First-principles data

KBaHgBi intermetallic (space group F-43m, No. 216) by HSE06 hybrid DFT -> formation enthalpy -0.70 eV per atom
Fe2PtNi4 intermetallic (space group Imm2, No. 44) by PET-OMat-S (machine-learned potential) -> V/N 11.9 Å³/atom
Fe2Si (space group P-3m1), +0.5% biaxial strain in the (0001) plane by PBEsol+SOC -> calculated bandgap energy 0.00 eV
cesium scandium oxide (Cs3ScO3) (space group P2_1/c, No. 14) by r2SCAN+rVV10 -> calculated bandgap energy 3.39 eV
In2 Mo1 O8 S1 (space group Cmmm, No. 65) by r2SCAN+D3(BJ) -> m_e* 0.95 m₀
Rb2CrCl5·H2O (space group Pnma, No. 62) by r2SCAN+U -> hole effective mass along the c axis 5.9 m₀, a-axis hole effective mass 6.7 m₀, b-axis hole mass m_h,b 46 m₀
bismuth indium sulfide (Bi3In5S12) (space group C2/m, No. 12), indium-on-bismuth antisite, Wyckoff position 4i (0.45, 0, 0.29), at the chemical potential limit that most favours the defect by r2SCAN with HSE06 band edges (remark: further charges may be stable) -> defect formation energy at mid-gap 0.60 eV
orthorhombic BeSiN2 by HSE06 hybrid DFT -> calculated bandgap energy 6.50 eV
GeS2 (space group I-42d), Br substituting for S, 1 in 32 by HSE06 hybrid DFT -> cell parameter a 5.763 Å, c lattice constant 9.121 Å, average nearest-neighbor distance at the 2-coordinate dopant site 2.497 Å, change in average atomic volume 2.289 %
AgPdO2 (space group Pmmm) by r2SCAN meta-GGA -> shear modulus 21 GPa, Young's modulus 61 GPa
strontium silver arsenide (SrAgAs) (space group P6_3/mmc, No. 194) by r2SCAN meta-GGA -> mean linear CTE at 300 K 15.6 ppm/°C, coefficient of thermal expansion at 300 K in the full quasiharmonic approximation 17.1 ppm/°C, Grüneisen parameter γ at 300 K 1.49, (∂P/∂T)_V at 300 K 2.4 MPa/K, zero-point volume expansion 0.40 % of volume, 300 K volume 25.27 Å³/atom [lab value: volume = 24.55 Å³/atom (diffraction)]
calcium manganese nitride (Ca4MnN4) (space group P-1, No. 2) by r2SCAN shifted to the HSE06 gap -> zero-frequency electronic refractive index 2.65, ε_inf 7.02, refractive index at 589 nm 3.01, birefringence in the long-wavelength limit 0.272, Δn(589 nm) 0.672, threshold energy for direct absorption of 1 per micrometer 1.43 eV
Cl1 I2 Ti1 (space group Amm2, No. 38) by HSE06 hybrid DFT -> calculated E_g (direct) 2.23 eV, calculated band gap including spin-orbit coupling 2.19 eV
CeCoOs (space group Imma) by r2SCAN meta-GGA -> average Ce Bader charge 1.24 e, average Co Bader charge -0.25 e, average Os Bader charge -0.99 e
CoRhSb2 (space group P-3m1) by r2SCAN meta-GGA -> small-sphere absorption in water over the 400–700 nm range 18 μm²/μm³, small-sphere absorption in water over the 700–1350 nm range 6.5 μm²/μm³
VFeCoNi (space group Pmmm) by r2SCAN meta-GGA -> electric field gradient V_zz at Co -1.04 ×10²¹ V/m², electric field gradient asymmetry η at the cobalt nucleus 0.52, magnitude of the Co quadrupole coupling constant 10.6 MHz, highest Co NQR frequency 2.20 MHz, electric field gradient V_zz at Ni -1.88 ×10²¹ V/m², electric field gradient asymmetry η at the nickel nucleus 0.18
magnesium gold fluoride (MgAu2F8) (space group P2_1/c, No. 14), substitutional bismuth impurity at the magnesium site, 1 of 4 replaced by r2SCAN meta-GGA -> total spin magnetic moment of the cell 1 μB, maximum local spin moment 0.616 μB
SnSi7C2 (space group Cm), +0.8% biaxial strain in the (001) plane by r2SCAN meta-GGA -> N(E) within ~0.2 eV of E_F 0.027 states/eV per atom, ΔE vs. the undeformed cell 1.568 meV per atom, average in-plane stress (σ_xx + σ_yy)/2 (tensile > 0) 1.873 GPa
thulium tungsten carbide (TmWC2) (space group Pnma, No. 62) by r2SCAN meta-GGA -> bare intraband plasma frequency ħω_p 3.37 eV, minimum unscreened plasma energy over polarizations 2.55 eV, solar absorptivity of the opaque material 50 %, visible light transmittance of a 10 nm film 26 %, average interband contribution to Im(ε) in the 800–2500 nm range 25
terbium sulfide (TbS2) (space group P2_1/c, No. 14) by r2SCAN meta-GGA -> n(Tb 5d) per atom summed over filled states 1.9, n(S 3p) per atom summed over filled states 4.5, centroid of the occupied S 3p PDOS (E_VBM = 0) -3.19 eV
pentatitanium trisilicide/silicon(111), with Ge segregation by r2SCAN meta-GGA -> interface energy E_int 0.99 J m⁻²
Ba1 Br5 Sb1 Sr3 (space group Imm2, No. 44), under biaxial strain of -2.4% in the (010) plane by DFT (PBEsol) -> lowest zone-centre optic mode frequency (negative when imaginary) 35.04 cm-1
Pt in place of Ni at the interface of NiSi0.5Ge0.5(10-1) on Si0.5Ge0.5(111), 1.88×10¹⁴ per cm² by HSE06 hybrid DFT (remark: an idealized interface; the same calculation in r2SCAN failed its lab check) -> energy to transfer the dopant from the NiSi0.5Ge0.5 interior to the interface -0.25 eV, electron Schottky barrier height shift, doped minus undoped -0.04 eV
lanthanum rhodium copper arsenide (La2Rh3CuAs4) (space group P-4m2, No. 115) by r2SCAN meta-GGA -> average Bader volume per La atom 21.0 Å3, average Bader volume per Rh atom 18.5 Å3, average Bader volume per Cu atom 13.8 Å3, average Bader volume per As atom 18.8 Å3